DFT results

Compound, Space group, System, observed, Theory, Remark, Result
Zn3STe2, I-4m2, -, -, DFT (PBE), -, average volume per atom 26.2 Å³/atom
KCuAu2S2, P2_1/m, -, -, "r²SCAN, of the electrons alone", -, n 2.408; birefringence Δn 0.569
rock-salt BaS, -, under 1 GPa pressure, BaS (Fm-3m) at ambient pressure: bulk modulus 39.42 GPa (powder), DFT-LDA, -, B0 56 GPa
zinc-blende AlP, -, -1% uniaxial strain parallel to [111], "unstrained AlP (zincblende, F-43m): electron mobility 80 cm²/(V s) (300 K, high-purity)", PBEsol on HSE06 bands + spin-orbit coupling, -, "orientation-averaged electron mobility at room temperature 522.1 cm² V⁻¹ s⁻¹; μe along the stress axis at room temperature 478.6 cm² V⁻¹ s⁻¹; electron mobility μe at room temperature averaged over directions normal to the stress axis 543.8 cm² V⁻¹ s⁻¹; p-type carrier mobility at room temperature (orientational average) 168.5 cm² V⁻¹ s⁻¹; μh along the stress axis at room temperature 377.0 cm² V⁻¹ s⁻¹; mean transverse hole mobility μh (⊥ loading axis, T = 300 K) 64.20 cm² V⁻¹ s⁻¹"
Ca4PBiO, I4mm, -, -, DFT (PBE), -, hole effective mass (harmonic mean over directions) 0.292 mₑ; modulus of rigidity (Hill average) 34.13 GPa; Young's modulus (Voigt–Reuss–Hill average) 82.89 GPa; elastic stiffness c11 99.91 GPa; elastic stiffness c12 29.14 GPa
ordered Si0.5Sn0.5, P-6m2, "(0001)-plane biaxial strain: +2.25%, cell clamped out of plane", -, HSE06 hybrid DFT, "doubtful: the step to a band edge, which was taken from another method's bands, may not hold here", calculated E_gap 0.38 eV
Cs2PdAs2, Cmcm, -, -, "r²SCAN+rVV10, from the elastic constants", -, compressional wave speed in the polycrystal 2.64 km s⁻¹; polycrystalline transverse sound velocity 1.42 km s⁻¹; ΘD (elastic) 145 K
ordered Mg0.5Zn0.5S, P-4m2, -, -, DFT (PBEsol), -, "κl,avg (300 K) 16.68 W/(m·K); lattice thermal conductivity perpendicular to the c axis at room temperature 17.92 W/(m·K); lattice thermal conductivity parallel to c (300 K) 14.20 W/(m·K); directionally averaged lattice thermal conductivity at room temperature without isotope scattering 17.40 W/(m·K)"
Ba2MnUO6, Fm-3m, -, -, r²SCAN+U, -, mass density 7.22 g/cc; E_hull (compound itself excluded from the hull) -35 meV atom⁻¹
Si3C2Ge, Cm, -, -, DFT-LDA, -, N(E) within ~0.4 eV of EF 0.132 states/eV per atom
zinc-blende PbS, -, -, PbS (phase not stated): band gap 0.4 eV (195 K), r²SCANh, -, calculated E_gap 1.31 eV
SrTc2N2, P-3m1, element: Tc, -, "a learned potential, harmonic, on a structure that the potential relaxed and DFT didn't", -, "lowest Γ-point optical phonon frequency from a machine-learned potential (negative if imaginary) 141 1/cm; ω_max(Γ) (MLIP, no LO-TO splitting) 652 1/cm; MLIP-predicted frequency of the softest cell-doubling mode (negative for an unstable mode) 84 1/cm; most negative phonon frequency (MLIP, 0 if no imaginary modes) 0 1/cm; MLIP maximum phonon frequency 654 1/cm; first moment of the normalised phonon DOS from a machine-learned potential 323 1/cm"